DFT results

Cs3RbPd2H8 (No. 81) was studied in PBEsol, where its static dielectric constant κ equals 6.3.
copper metaborate (No. 122) was studied in LDA, where its static dielectric constant κ equals 8.5. When it is measured, the static permittivity is 5.3 (tetragonal, ceramic, 293 K, terahertz time domain spectroscopy).
Within PBEsol, Zr4PdPt3Ge4 (No. 215) (remark: doubtful) is found to have a static dielectric constant κ of 21.1.
SrAl2Te4 (P4/nbm) was studied in r2SCAN and r2SCAN+rVV10, where its static dielectric constant κ equals 10.2.